Computed values

According to PBE, BeHgZnTe3 (space group #156) (remark: without LO-TO splitting) has a top optical phonon of 452 cm-1. According to r2SCAN, ScCl3 (space group #193) (remark: without LO-TO splitting) has a top optical phonon of 409 cm-1. According to PBEsol, Li2MgPb (space group #225) (remark: without LO-TO splitting) has a top optical phonon of 318 cm-1. At the EAM (force field) level, Pt2Cu3 (space group #164) (remark: without LO-TO splitting) shows a top optical phonon of 255 cm-1. According to PBEsol, PbSrTa2O6 (space group #123) (remark: without LO-TO splitting) has a top optical phonon of 672 cm-1. At the PBEsol level, InBP2 (space group #166) (remark: without LO-TO splitting) shows a top optical phonon of 403 cm-1. According to PET-MAD-S 1.6+D3(BJ) (machine-learned potential), CuPt-ordered In2PAs (remark: without LO-TO splitting) has a top optical phonon of 304 cm-1. According to PET-MAD-S 1.6 (machine-learned potential), Ca3SbCl3 (space group #221) (remark: without LO-TO splitting) has a top optical phonon of 260 cm-1. According to PBEsol, L12 PdCu3 (remark: without LO-TO splitting) has a top optical phonon of 253 cm-1. According to PBEsol, B3AlN4 (space group #156) (remark: without LO-TO splitting) has a top optical phonon of 1204 cm-1. According to PBEsol, B2AsSb (space group #115) (remark: without LO-TO splitting) has a top optical phonon of 673 cm-1. At the LDA level, MoS2 (space group #194) (remark: without LO-TO splitting) shows a top optical phonon of 475 cm-1. Measurements on it find a highest zone-centre phonon of 470 cm⁻¹ (300 K, infrared reflectivity). At the r2SCAN+rVV10 level, CdTaVO6 (space group #8) (remark: without LO-TO splitting) shows a top optical phonon of 889 cm-1. At the PBEsol level, TaWMo2 (space group #35) (remark: without LO-TO splitting) shows a top optical phonon of 251 cm-1. At the r2SCAN level, Be7SiN6 (space group #7) (remark: without LO-TO splitting) shows a top optical phonon of 1076 cm-1. According to PBEsol, Sr2ZrTiO6 (space group I4/m) (remark: without LO-TO splitting) has a top optical phonon of 807 cm-1.